First-principles data

| crystal | symmetry | functional | remark | result | lab value |
|---|---|---|---|---|---|
| monoclinic Ca₂AlOsO₆ | P2₁/c, #14 | r²SCAN | - | largest site-resolved magnetic moment 1.32 μ_B; saturation magnetization 0.00 T; ferromagnetic stabilization energy relative to the lowest competing magnetic order -51 meV per magnetic atom | - |
| tetragonal LuMg₃ | P4/nmm, #129 | r²SCAN | the magnetic order is undecided | largest site-resolved magnetic moment 0.16 μ_B; saturation magnetization 0.03 T; magnitude of the spin polarisation P at the Fermi energy 14 %; ferromagnetic stabilization energy relative to the lowest competing magnetic order 10 meV per magnetic atom | - |
| cubic MnRh₂S₄ | Fd3̄m, #227 | r²SCAN+rVV10 | - | largest site-resolved magnetic moment 3.99 μ_B; saturation magnetization 0.00 T; ferromagnetic stabilization energy relative to the lowest competing magnetic order -73.9 meV per magnetic atom | - |
| tetragonal MoMn₄B₂P | I4/mcm, #140 | r²SCAN | - | largest site-resolved magnetic moment 2.59 μ_B; saturation magnetization 1.30 T; magnitude of the spin polarisation P at the Fermi energy 28 %; ferromagnetic stabilization energy relative to the lowest competing magnetic order 29.2 meV per magnetic atom | - |
| KScCl3 | P63/mmc | r²SCAN+rVV10 | - | largest site-resolved magnetic moment 0.13 μ_B; saturation magnetization 0.02 T; magnitude of the spin polarisation P at the Fermi energy 52 % | - |
| Na4IrO4 | Pmmm | r²SCAN | - | largest site-resolved magnetic moment 1.02 μ_B; saturation magnetization 0.00 T; ferromagnetic stabilization energy relative to the lowest competing magnetic order -46 meV per magnetic atom | - |
| tetragonal YMn₄Cu₂Ge₂ | I4/mmm, #139 | r²SCAN+rVV10 | - | largest site-resolved magnetic moment 3.71 μ_B; saturation magnetization 0.00 T; magnitude of the spin polarisation P at the Fermi energy 0.0 %; ferromagnetic stabilization energy relative to the lowest competing magnetic order -73.2 meV per magnetic atom | - |
| spinel Co2TiO4 | Fd-3m | HSE06 | - | largest site-resolved magnetic moment 2.63 μ_B; saturation magnetization 0.94 T | Co2TiO4 (alloy, Fd-3m): ordered moment 2.11 μB (for Co, 1.6 K, neutron powder diffraction) |
| trigonal KGdCu₂As₂ | P3̄m1, #164 | r²SCAN | - | largest site-resolved magnetic moment 7.05 μ_B; saturation magnetization 0.62 T; magnitude of the spin polarisation P at the Fermi energy 63 %; ferromagnetic stabilization energy relative to the lowest competing magnetic order 0.0 meV per magnetic atom | - |
| tetragonal Rb₂MnCl₄ | I4/mmm, #139 | r²SCAN+U+rVV10 | - | largest site-resolved magnetic moment 4.44 μ_B; saturation magnetization 0.00 T; ferromagnetic stabilization energy relative to the lowest competing magnetic order -33.9 meV per magnetic atom | ordered moment 4.4 μB (tetragonal, for Mn, 4.2 K) |
| FePCl8 | F-43m | PBE | - | largest site-resolved magnetic moment 3.63 μ_B; saturation magnetization 0.00 T; ferromagnetic stabilization energy relative to the lowest competing magnetic order -3 meV per magnetic atom | - |
| Li2MnS3 | C2/m | PBE | - | largest site-resolved magnetic moment 2.73 μ_B; saturation magnetization 0.00 T; ferromagnetic stabilization energy relative to the lowest competing magnetic order -17 meV per magnetic atom | - |